1. Ag1 Ba1 Zn2 (No. 63): r2SCAN L* value 80, a* 1, CIELAB b* 2, C* value in CIELAB color space 3
2. Cu2 Rb1 Se4 Ta1 (No. 40): HSE06 theoretical minimum direct energy gap 2.61 eV, theoretical band gap with SOC 2.56 eV
3. Bi1 La1 Li2 Te4 (No. 10): AM05 V/N 30 Å3/atom
4. Ca3C3Se (P1), at 600 K: r2SCAN lattice thermal conductivity κL 1.5 W/(m K), lattice contribution to thermal conductivity in the isotopically pure limit 1.6 W/(m K), polycrystalline lattice thermal conductivity (100 nm grain size) 1.4 W/(m K), lattice component of thermal diffusivity 0.75 mm²/s, isochoric volumetric heat capacity 2.07 MJ/(m³ K), anharmonic phonon line width in % of frequency (heat-capacity-weighted average) 7.0
5. Ba1 Ge4 O9 (No. 150), T = 600 K: r2SCAN median phonon group velocity (heat-carrying modes, κ_max direction) 1.7 km s⁻¹, median phonon lifetime (heat-carrying modes, κ_max direction) 2.9 ps
6. Cu1 In2 Se4 (No. 227): r²SCAN with the coupling to phonons r2SCAN Sommerfeld coefficient 10.27 mJ/(mol K²)
7. Ca2 Ir1 Li2 O6 (No. 12): r²SCAN shifted to the HSE06 gap index of refraction at 589 nm for light polarized perpendicular to the ab-plane 2.24, na(589 nm) 2.31, n (E ∥ b, λ = 589 nm) 2.49
8. H4 Mg2 Ni1 (No. 15): r2SCAN mean longitudinal optical phonon energy 40 meV
9. Ca3 N5 Y3 (No. 2): r2SCAN bulk modulus B 92 GPa
10. Ga3 Pd1 Sr1 (No. 63): r2SCAN electron-phonon coupling strength 0.32, percentage of the electron-phonon coupling constant λ from the three lowest branches 19 %, Tc 0.00 K, Tc^aniso 0.00 K, γ (with electron-phonon mass enhancement) 4.3 mJ/(K² mol of formula units), N(EF) for both spins 0.27 per eV per atom
11. Al2 Ga1 N3 (No. 71): SG4 V/N 9 Å3/atom
12. γ′-Fe4N (Pm-3m): r2SCAN shear modulus of elasticity 20 GPa, modulus of elasticity 58 GPa; vs expt.: Young's modulus = 159 GPa (powder, nanoindentation)
13. D019 MoRh3 (P63/mmc): r2SCAN ħω_p,a 4.9 eV, plasma frequency ωp along c 5.0 eV
14. LiRhCu6 (P-6m2): r2SCAN unscreened Drude plasma energy 4.40 eV, lowest bare plasma energy over all polarisations 4.30 eV, −ε1/ε2 at 633 nm 0.32, solar absorptance at zero transmittance 34 %, luminous transmittance of a 10 nm thick film 22 %, width of the hyperbolic region 0.00 eV
15. Co2 Pd1 (No. 227): r2SCAN real part ε1 of the complex permittivity for 633 nm light -0.67, imaginary relative permittivity (2nk) at 633 nm 25
16. FeNi3Pt (P-1): r2SCAN n(Fe 3d) per atom summed over filled states 6.6, normalized first moment of the occupied Fe 3d projected density of states about EF -3.50 eV, n(Ni 3d) per atom summed over filled states 8.8, normalized first moment of the occupied Ni 3d projected density of states about EF -2.20 eV, n(Pt 5d) per atom summed over filled states 9.0, normalized first moment of the occupied Pt 5d projected density of states about EF -4.11 eV
17. La6Ir2O (P21/c): r2SCAN orbital-resolved DOS at EF for La 5d (eV⁻¹ per La atom) 0.79, orbital-resolved DOS at EF for La 4f (eV⁻¹ per La atom) 0.082, orbital-resolved DOS at EF for Ir 5d (eV⁻¹ per Ir atom) 0.23, orbital-resolved DOS at EF for O 2p (eV⁻¹ per O atom) 0.049
18. columbite TiO₂: HSE03 theoretical minimum direct band gap 3.927 eV; vs expt.: TiO2 (anatase, I41/amd): smallest direct gap = 3.5 eV
19. Ba3 C1 F7 O3 Sc1 (No. 63), Cl incorporated on the O sublattice (Cl_{O}), 8g site at (0.1, 0.59, 0.25), under growth conditions most favorable to the defect: r²SCAN with HSE06 band edges (remark: further charges may be stable) formation energy E_f of the defect with charge 0 for a Fermi level at the top of the valence band 3.14 eV, formation energy E_f of the defect with charge -1 for a Fermi level at the top of the valence band 6.72 eV
20. rhombohedral KLaS₂(0001) with an orthorhombic TiGe₂(010) overlayer: r²SCAN+rVV10 (remark: this method failed a lab check: work of separation) work of separation 0.29 J m-2
21. Mo7Mn (R-3m): r²SCAN+SOC MAE density -0.45 MJ/m³, magneto-crystalline anisotropy energy E_MCA -0.35 meV per magnetic atom
22. Bi1 Cl12 Cs4 Sb1 (No. 141): r²SCAN+rVV10 Cs root mean square displacement (1D RMSD) at 0 K 0.051 Å, Bi root mean square displacement (1D RMSD) at 0 K 0.039 Å, Sb root mean square displacement (1D RMSD) at 0 K 0.042 Å, Cl root mean square displacement (1D RMSD) at 0 K 0.067 Å
23. Al1 As2 Ga2 P1 (No. 119), +1.6% (001) biaxial strain: r2SCAN wavenumber of the lowest-lying optical phonon at the Brillouin zone centre (negative if imaginary) 93.09 cm^-1, isotropic average of the lattice thermal conductivity tensor at 300 K 42.49 W/(m K), basal-plane (⊥ c) lattice thermal conductivity at T = 300 K 48.29 W/(m K), isotopically pure lattice thermal conductivity κ_pure at 300 K, averaged over x, y and z 43.58 W/(m K)
24. Al1 Cr1 Ge1 O6 (No. 102): r²SCAN+U mean atoms-in-molecules (AIM) basin volume for Al 3.1 Å³, mean atoms-in-molecules (AIM) basin volume for Cr 6.3 Å³, mean atoms-in-molecules (AIM) basin volume for Ge 6.0 Å³, mean atoms-in-molecules (AIM) basin volume for O 11.2 Å³